First-principles data

zinc selenide (ZnSe); HSEsol; isotropic shear modulus 30.4 GPa; isotropic Young's modulus 79.4 GPa; isotropic Poisson's ratio 0.305; elastic constant C11 93.3 GPa; elastic constant C12 55.1 GPa; elastic constant C13 55.1 GPa; vs measured: shear modulus 29.1 GPa, Young's modulus 69.6 GPa, Poisson's ratio 0.28 (sphalerite, CVD material), C11 80.96 GPa (cubic, single crystal, 298 K), C12 48.8 GPa (298 K)
V2AlC MAX phase in P63/mmc; r²SCAN; isotropic shear modulus 138 GPa; elastic constant C12 88.0 GPa; elastic constant C33 346 GPa; vs measured: shear modulus 116 GPa (polycrystal, ultrasonic speeds of sound)
scheelite-type BaMoO4 in I41/a; r2SCANh; isotropic shear modulus 26.3 GPa; isotropic Young's modulus 69.5 GPa; isotropic Poisson's ratio 0.320; elastic constant C11 99.6 GPa; elastic constant C12 57.0 GPa; elastic constant C13 45.7 GPa
rock-salt sodium bromide; HSEsol; isotropic shear modulus 12.8 GPa; isotropic Young's modulus 32.2 GPa; isotropic Poisson's ratio 0.256; elastic constant C11 46.4 GPa; elastic constant C12 9.8 GPa; elastic constant C13 9.8 GPa; vs measured: shear modulus 11.6 GPa, Young's modulus 30 GPa (polycrystal, 298 K), Poisson's ratio 0.264 (rock salt, 295 K, Hill average of single-crystal elastic constants, ultrasonic pulse), C11 39.7 GPa (cubic, single crystal, 300 K), C12 10.29 GPa (300 K)
delafossite CoPdO2 in R-3m; r2SCAN+D4; isotropic shear modulus 97.2 GPa; isotropic Young's modulus 256 GPa; isotropic Poisson's ratio 0.317; elastic constant C11 357 GPa; elastic constant C12 134 GPa; elastic constant C13 142 GPa
palladium (Pd); BLYP; isotropic shear modulus 30.3 GPa; isotropic Young's modulus 84.6 GPa; isotropic Poisson's ratio 0.394; elastic constant C11 153 GPa; elastic constant C12 123 GPa; elastic constant C13 123 GPa; vs measured: shear modulus 44.1 GPa (polycrystal, 293 K), Young's modulus 123 GPa (fcc), Poisson's ratio 0.39 (polycrystal, 295 K), C11 227 GPa (cubic, single crystal, 298 K, adiabatic), C12 176.1 GPa (0 K, adiabatic)
cubic strontium chloride; vdW-DF-cx; isotropic shear modulus 14.8 GPa; isotropic Young's modulus 39.2 GPa; isotropic Poisson's ratio 0.325; elastic constant C11 72.8 GPa; elastic constant C12 19.5 GPa; elastic constant C13 19.5 GPa; vs measured: shear modulus 14.41 GPa (fluorite, single crystal, 298 K, isotropic Hill average from single-crystal elastic constants, Brillouin scattering), Poisson's ratio 0.327 (fluorite, 298 K, Hill average of single-crystal constants, Brillouin scattering elastic constants), C11 70.2 GPa (195 K, ultrasonic pulse echo), C12 16.4 GPa
La2Zr2O7 in Fd-3m; HSE06+D3; isotropic shear modulus 95.2 GPa; isotropic Young's modulus 243 GPa; isotropic Poisson's ratio 0.275; elastic constant C11 298 GPa; elastic constant C12 121 GPa; elastic constant C13 121 GPa; vs measured: shear modulus 94.2 GPa (pyrochlore, ceramic, 298 K, fully dense value, ultrasonic pulse-echo), Young's modulus 236.2 GPa (polycrystal, 95.5% dense, pulse-echo), Poisson's ratio 0.28
beta1-trinickel silicide; r2SCANh; isotropic shear modulus 118 GPa; isotropic Young's modulus 306 GPa; isotropic Poisson's ratio 0.293; elastic constant C11 357 GPa; elastic constant C12 192 GPa; elastic constant C13 192 GPa; vs measured: Young's modulus 139.3 GPa
hexagonal titanium diboride; RPBE; isotropic shear modulus 246 GPa; isotropic Young's modulus 551 GPa; isotropic Poisson's ratio 0.121; elastic constant C11 626 GPa; elastic constant C12 65.2 GPa; elastic constant C13 98.2 GPa; vs measured: shear modulus 263 GPa (isotropic average), Young's modulus 570 GPa (ceramic, commercial tile, manufacturer's static value), Poisson's ratio 0.11 (polycrystal), C11 654.4 GPa (single crystal, 300 K), C12 49 GPa (by resonant ultrasound spectroscopy, on a single crystal), C13 95.25 GPa (single crystal, 300 K)
rutile nickel fluoride; r2SCAN0; isotropic shear modulus 47.7 GPa; isotropic Young's modulus 128 GPa; isotropic Poisson's ratio 0.338; elastic constant C11 156 GPa; elastic constant C12 122 GPa; elastic constant C13 99.4 GPa; vs measured: shear modulus 45.9 GPa, Poisson's ratio 0.331 (rutile, 300 K, Hill average from single-crystal elastic constants, ultrasonic pulse), C11 145 GPa (300 K, ultrasonic pulse superposition), C12 110.4 GPa (300 K, ultrasonic pulse superposition), C13 90.9 GPa (300 K, ultrasonic pulse superposition)
chalcopyrite zinc germanium phosphide; PBE; isotropic shear modulus 48.9 GPa; isotropic Young's modulus 120 GPa; isotropic Poisson's ratio 0.230; elastic constant C11 120 GPa; elastic constant C12 50.7 GPa; elastic constant C13 52.2 GPa